{"compound": "Ti₈In₂Sb", "space_group": "C2/m, #12", "method": "DFT (r2SCAN)", "volume [Å³ per atom]": 18.3}
{"compound": "GdYF₆", "space_group": "P6̄, #174", "method": "DFT (r2SCAN)", "volume [Å³ per atom]": 13.7}
{"compound": "GaBiS₂", "space_group": "C2/c, #15", "method": "DFT (r2SCAN)", "volume [Å³ per atom]": 22.7}
{"compound": "Sc₃AsSe₃", "space_group": "I4₁32, #214", "method": "r2SCAN+rVV10", "volume [Å³ per atom]": 22.9}
{"compound": "ordered CaIn₀.₅Ga₁.₅Al₂", "space_group": "P4̄m2, #115", "method": "DFT (r2SCAN)", "volume [Å³ per atom]": 21.1}
{"compound": "Sc₃MgGa₁₂", "space_group": "P4/mmm, #123", "method": "DFT (r2SCAN)", "volume [Å³ per atom]": 17.1}
{"compound": "Mn₂CoIn", "space_group": "F4̄3m, #216", "method": "hybrid DFT (HSE06)", "remark": "not the ground state", "volume [Å³ per atom]": 17.0}
{"compound": "ordered FrRb₃Te₁.₅Se₀.₅", "space_group": "Fmm2, #42", "method": "hybrid DFT (HSE06)", "volume [Å³ per atom]": 52.8}
{"compound": "NaTlOsBr6", "space_group": "P-31c", "method": "r2SCAN+rVV10", "volume [Å³ per atom]": 31.6}
{"compound": "Hf3As4", "space_group": "I-43d", "method": "DFT (r2SCAN)", "volume [Å³ per atom]": 19.0}
{"compound": "Mn₁₅Co₄Ga", "space_group": "P4/mmm, #123", "method": "DFT (r2SCAN)", "volume [Å³ per atom]": 13.3}
{"compound": "ScAlRhTa₃O₆F₁₂", "space_group": "P3, #143", "method": "r2SCAN+rVV10", "volume [Å³ per atom]": 12.8}
{"compound": "CaSbO₂Cl", "space_group": "P2₁/m, #11", "method": "r2SCAN+rVV10", "volume [Å³ per atom]": 18.7}
{"compound": "RbPrCdTe3", "space_group": "Cmcm", "method": "r2SCAN+rVV10", "volume [Å³ per atom]": 37.0}
{"compound": "Na₂O₂", "space_group": "P6̄2m, #189", "measured": "volume = 12.40 Å³/atom (diffraction)", "method": "DFT (r2SCAN)", "volume [Å³ per atom]": 12.1}
{"compound": "NbV4Rh5", "space_group": "P4/mmm", "method": "DFT (r2SCAN)", "volume [Å³ per atom]": 13.9}
{"compound": "Ga₂NAs", "space_group": "Pmc2₁, #26", "method": "DFT (r2SCAN)", "volume [Å³ per atom]": 16.3}
{"compound": "ordered Ca₂PCl₀.₅I₀.₅", "space_group": "R3̄m, #166", "method": "DFT-PBEsol", "volume [Å³ per atom]": 26.6}
{"compound": "SrPbCd₂O₂S₂", "space_group": "P3m1, #156", "method": "rVV10", "volume [Å³ per atom]": 22.2}
{"compound": "V₄Mn", "space_group": "I4/m, #87", "method": "DFT-PBEsol", "volume [Å³ per atom]": 12.3}
{"compound": "KI₂", "space_group": "R3̄m, #166", "method": "r2SCAN+D3(BJ)-ATM", "volume [Å³ per atom]": 53.6}
{"compound": "Nb₂SiSTe", "space_group": "P3m1, #156", "method": "DFT (LDA)", "volume [Å³ per atom]": 20.0}
{"compound": "Na₂NiTiO₄", "space_group": "P2/m, #10", "method": "r2SCAN+U", "volume [Å³ per atom]": 10.5}
{"compound": "Cs₂SnP₂Se₆", "space_group": "P2₁/c, #14", "measured": "volume = 32.97 Å³/atom (293 K, diffraction)", "method": "B3LYP", "remark": "it relaxed far from the starting structure", "volume [Å³ per atom]": 39.3}